DFT results

MgAl2Se4 [R-3m] by r2SCAN+rVV10 → V(300 K) 24.19 Å³ per atom, theoretical density at a temperature of 300 K 3.87 g cm⁻³, bulk modulus without zero-point or thermal effects 34 GPa, incompressibility at 0 K 32 GPa, incompressibility at 300 K 30 GPa, Cp(300 K) 159.6 J/(mol K)
MnAl2Te4 [I-42m] by r2SCAN+rVV10 → V(300 K) 31.48 Å³ per atom, theoretical density at a temperature of 300 K 4.67 g cm⁻³, bulk modulus without zero-point or thermal effects 34 GPa, incompressibility at 0 K 34 GPa, incompressibility at 300 K 33 GPa, Cp(300 K) 164.5 J/(mol K)
Zr2La2O7 [Fd-3m] by r2SCAN → V(300 K) 14.54 Å³ per atom, theoretical density at a temperature of 300 K 5.94 g cm⁻³, bulk modulus without zero-point or thermal effects 170 GPa, incompressibility at 0 K 166 GPa, incompressibility at 300 K 163 GPa, Cp(300 K) 228 J/(mol K); vs expt.: volume 14.26 Å³/atom (diffraction), density 6.05 g/cm³ (pyrochlore, ceramic, theoretical X-ray density, XRD lattice constant), bulk modulus 168 GPa (powder, synchrotron XRD in a diamond anvil cell)
α-quartz GeO2 [P3121] by r2SCAN → V(300 K) 13.75 Å³ per atom, theoretical density at a temperature of 300 K 4.21 g cm⁻³, bulk modulus without zero-point or thermal effects 40 GPa, incompressibility at 0 K 39 GPa, incompressibility at 300 K 39 GPa, Cp(300 K) 52.5 J/(mol K); vs expt.: volume 13.54 Å³/atom (298 K, diffraction), density 4.228 g/cm³ (hexagonal, α-quartz type), bulk modulus 34.3 GPa (quartz structure, isothermal, EXAFS compression), heat capacity 52.1 J/(mol K) (hexagonal)
Ga5Gd3O12 garnet by r2SCAN → V(300 K) 11.97 Å³ per atom, theoretical density at a temperature of 300 K 7.02 g cm⁻³, bulk modulus without zero-point or thermal effects 174 GPa, incompressibility at 0 K 169 GPa, incompressibility at 300 K 167 GPa, Cp(300 K) 390 J/(mol K); vs expt.: volume 11.87 Å³/atom (diffraction), density 7.09 g/cm³ (garnet, 293 K), bulk modulus 173.02 GPa (garnet, single crystal, 293 K, Hill average of single-crystal constants, adiabatic, ultrasonic pulse), heat capacity 384 J/(mol K) (garnet, single crystal)
Mg2GeO4 [Fd-3m] by r2SCAN → V(300 K) 10.14 Å³ per atom, theoretical density at a temperature of 300 K 4.33 g cm⁻³, bulk modulus without zero-point or thermal effects 177 GPa, incompressibility at 0 K 172 GPa, incompressibility at 300 K 170 GPa, Cp(300 K) 124.6 J/(mol K); vs expt.: volume 10.01 Å³/atom (diffraction), density 4.389 g/cm³ (spinel, single crystal, 298 K), bulk modulus 179 GPa (spinel, single crystal, 298 K, adiabatic)
RhYSr3O6 [R-3c] by r2SCAN → V(300 K) 14.40 Å³ per atom, theoretical density at a temperature of 300 K 5.77 g cm⁻³, bulk modulus without zero-point or thermal effects 117 GPa, incompressibility at 0 K 114 GPa, incompressibility at 300 K 111 GPa, Cp(300 K) 232 J/(mol K)
VS [Cmcm] by r2SCAN → V(300 K) 15.86 Å³ per atom, theoretical density at a temperature of 300 K 4.35 g cm⁻³, bulk modulus without zero-point or thermal effects 96 GPa, incompressibility at 0 K 94 GPa, incompressibility at 300 K 92 GPa, Cp(300 K) 44.8 J/(mol K); vs expt.: VS (P63/mmc): volume 14.21 Å³/atom (diffraction); VS (phase not stated): density 4.89 g/cm³
ScY7O12 [C2/c] by r2SCAN → V(300 K) 14.67 Å³ per atom, theoretical density at a temperature of 300 K 4.86 g cm⁻³, bulk modulus without zero-point or thermal effects 151 GPa, incompressibility at 0 K 147 GPa, incompressibility at 300 K 146 GPa, Cp(300 K) 406 J/(mol K)
luzonite-type Ga3InAs4 by r2SCAN+rVV10 → V(300 K) 24.01 Å³ per atom, theoretical density at a temperature of 300 K 5.39 g cm⁻³, bulk modulus without zero-point or thermal effects 70 GPa, incompressibility at 0 K 69 GPa, incompressibility at 300 K 68 GPa, Cp(300 K) 187.2 J/(mol K)
CoYGe [Pnma] by r2SCAN → V(300 K) 18.07 Å³ per atom, theoretical density at a temperature of 300 K 6.75 g cm⁻³, bulk modulus without zero-point or thermal effects 92 GPa, incompressibility at 0 K 90 GPa, incompressibility at 300 K 87 GPa, Cp(300 K) 73.2 J/(mol K)
MgZn3Se4 [P-43m] by r2SCAN → V(300 K) 23.81 Å³ per atom, theoretical density at a temperature of 300 K 4.68 g cm⁻³, bulk modulus without zero-point or thermal effects 61 GPa, incompressibility at 0 K 60 GPa, incompressibility at 300 K 59 GPa, Cp(300 K) 188.8 J/(mol K)